First-principles data

When AlCuSi<sub>2</sub>N<sub>4</sub> (space group I-4) is calculated with r²SCANh, the theoretical bandgap energy is 3.36 eV. We ran r²SCAN on antiperovskite La3InN (space group Pm-3m) and found that its bulk resistivity at room temperature is 40.2 μΩ·cm. When Ni<sub>2</sub>CoSi<sub>6</sub> (space group Immm) is calculated with rSCAN (remark: doubtful: it includes the strain energy of another functional's geometry), the enthalpy of formation is -0.39 eV/atom. When HfSrNaSbO<sub>6</sub> (space group F-43m) is calculated with HSE06, the theoretical minimum vertical gap between the valence and conduction bands is 5.46 eV. We ran r²SCAN on gamma titanium aluminide (+1.5% biaxial strain parallel to (001)) and found that its DOS within ~0.2 eV of E<sub>F</sub> is 0.808 states/eV per atom, its mean Fermi speed is 4.056 10⁵ m/s, its polarization-averaged intraband plasma energy is 4.951 eV, its ħω_p,ab is 5.143 eV, its Drude plasma frequency for light polarized along c is 4.543 eV and its (ρλ)_avg over directions is 9.125 10⁻¹⁶ Ω m². When Al3P2As (space group Cc) is calculated with r²SCAN, the theoretical E<sub>g</sub>^dir is 2.034 eV. When rock-salt zirconium nitride ((001) plane strained biaxially by -3%, remaining dimensions unchanged) is calculated with GGA-PBE, the DOS within ~0.2 eV of E<sub>F</sub> is 0.317 states/eV per atom, the mean Fermi speed is 10.39 10⁵ m/s, the polarization-averaged intraband plasma energy is 9.145 eV, the ħω_p,ab is 9.252 eV, the Drude plasma frequency for light polarized along c is 8.929 eV and the (ρλ)_avg over directions is 6.402 10⁻¹⁶ Ω m². When ZrN (Fm-3m) is measured, the plasma energy is 7.66 eV (film, 295 K, Drude-Lorentz fit to published optical spectra) and the plasma energy is 8.08 eV (film, Drude-Lorentz fit to a published dielectric function). When a (100)-oriented ordered Si<sub>0.5</sub>Ge<sub>0.5</sub>O<sub>2</sub> surface (space group P2<sub>1</sub>) (film thickness 8.8 Å) is calculated with GGA-PBEsol, the theoretical bandgap energy is 1.19 eV. We ran r²SCAN+rVV10 on RbF·2H<sub>2</sub>O (space group I4/mcm) and found that its mass density is 2.79 g/cm³, its energy relative to competing phases is 12 meV atom⁻¹ and its cohesive energy E<sub>c</sub> is 3.63 eV/atom. When Cu<sub>2</sub>LaSi<sub>2</sub> (space group I4/mmm) is calculated with r²SCAN, the DOS within ~0.2 eV of E<sub>F</sub> is 0.273 states/eV per atom. We ran GGA-PBEsol on Au<sub>2</sub>PtSc<sub>3</sub> (space group P-3m1) and found that its mass density is 10.91 g/cm³, its mean nearest-neighbour (NN) spacing is 2.863 angstrom, its lattice parameter a is 4.697 angstrom, its cell length c is 5.767 angstrom, its average nearest-neighbor distance around Au (CN = 8) is 2.886 angstrom and its average nearest-neighbor distance around Pt (CN = 8) is 2.866 angstrom. We ran r²SCAN, from the optical spectrum on ScTe (scandium monotelluride) (space group P6<sub>3</sub>/mmc) (wavelength: 800, thickness: 10) and found that its free-carrier plasma energy is 2.31 eV. We ran r²SCAN on RhPaP (space group P-6m2) and found that its enthalpy of formation is -1.30 eV/atom. When Nb<sub>2</sub>W<sub>2</sub>S<sub>7</sub>Se (space group Pm) is calculated with PBE+D3(BJ), the DOS within ~0.4 eV of E<sub>F</sub> is 0.445 states/eV per atom. When ZnTe (space group F-43m) (-1.5% biaxial strain in the (110) plane) is calculated with rSCAN, the theoretical E<sub>g</sub>^dir is 1.835 eV. In the lab, unstrained ZnTe (sphalerite, F-43m) shows a band gap of 2.2 eV. We ran G0W0 from r²SCAN on OsFeO<sub>4</sub> (space group P2<sub>1</sub>/c) (start: r²SCAN) and found that its energy separation between spin-up and spin-down conduction band edges from one-shot GW on r2SCAN is 0.00 eV and its exchange splitting of the valence band maximum from G₀W₀ on top of r²SCAN is 0.00 eV. When La2CuMnO6 (space group P-1) is calculated with r²SCAN+rVV10, the mass density is 7.06 g/cm³ and the cohesive energy E<sub>c</sub> is 6.09 eV/atom. We ran SevenNet-0 (machine-learned potential) on InBN<sub>2</sub> (space group P-4m2) (-0.5% biaxial strain parallel to (110)) and found that its strain energy is 0.403 meV atom⁻¹ and its average of the two in-plane principal stresses (tension taken as positive) is -1.244 GPa. When Sr<sub>2</sub>ClF<sub>3</sub> (space group Pn-3m) is calculated with GGA-PBEsol, the average electronic part of the relative permittivity is 2.491, the long-wavelength index of refraction (isotropic average) is 1.578 and the birefringence Δn (n<sub>e</sub> − n<sub>o</sub>) is 0.000. When HgNa (space group Fd-3m) is calculated with r²SCAN, the magnetization M is 0.00 μ_B/atom. When GdBi3O6 (space group P2/c) is calculated with r²SCAN, the mass density is 8.32 g/cm³ and the cohesive energy E<sub>c</sub> is 4.68 eV/atom. We ran GGA-PBE on jervisite (ScNaSi<sub>2</sub>O<sub>6</sub>) and found that its mass density is 3.10 g/cm³, its energy relative to competing phases is -30 meV atom⁻¹ and its cohesive energy E<sub>c</sub> is 6.20 eV/atom. When Pt<sub>8</sub>Sb<sub>6</sub>Te<sub>2</sub>Cl<sub>3</sub> (space group P-3m1) is calculated with r²SCAN, the mass density is 8.82 g/cm³, the cohesive energy E<sub>c</sub> is 4.11 eV/atom and the electronic DOS g(E<sub>F</sub>) is 0.35 per eV per atom. When fluorite-type cobalt disilicide is calculated with optB88-vdW, the volume is 12.9 Å^3/atom. In the lab, it shows a volume of 12.87 Å³/atom (diffraction). When antifluorite potassium telluride (-1% uniaxial deformation along [001]) is calculated with SCAN, the theoretical E<sub>g</sub>^dir is 2.582 eV. When the (10-10) surface of TiC (space group P63/mmc) (12.4 Å film) is calculated with GGA-PBEsol, the mean nearest-neighbour (NN) spacing is 2.043 angstrom, the height difference between the highest and lowest nuclei in the film is 10.24 angstrom and the minimum interatomic distance is 2.019 angstrom. When Be<sub>2</sub>Nb<sub>2</sub>Si (space group Fdd2) is calculated with r²SCAN, the volume is 12.7 Å^3/atom. We ran r²SCAN, harmonic on Pd<sub>2</sub>CaSrH<sub>4</sub> (space group P4/mmm) and found that its lowest Γ-point optical phonon frequency (r2SCAN, negative if imaginary) is 85 cm-1, its r2SCAN wavenumber of the highest optical mode at Γ excluding the non-analytical term is 1093 cm-1, its lowest wavenumber of the cell-doubling phonons calculated with r2SCAN (negative if imaginary) is 52 cm-1, its frequency of the most unstable phonon mode from r2SCAN (negative, or 0 if all modes are stable) is 0 cm-1, its highest phonon frequency calculated with r2SCAN is 1093 cm-1 and its mode-averaged phonon frequency ω<sub>avg</sub> from the r2SCAN meta-GGA is 465 cm-1. When In<sub>2</sub>SrP<sub>2</sub> (space group R-3m) is calculated with r²SCAN, averaged at 300 K, the mean hole effective mass m<sub>h</sub>* is 0.182 m_e. When Bi<sub>2</sub>LaLi (space group P4/nmm) (+1.5% uniaxial deformation along [110]) is calculated with r²SCAN, the stress along the uniaxial loading direction (positive for tension) is 1.191 GPa. We ran HSE06+D3 on PdBr<sub>2</sub>F (space group Immm) and found that its mass density is 5.58 g/cm³. When Os<sub>3</sub>Ti<sub>2</sub>Sb<sub>2</sub> (space group R3m) is calculated with r²SCAN, the mass density is 12.65 g/cm³, the energy relative to competing phases is 131 meV atom⁻¹ and the cohesive energy E<sub>c</sub> is 5.90 eV/atom.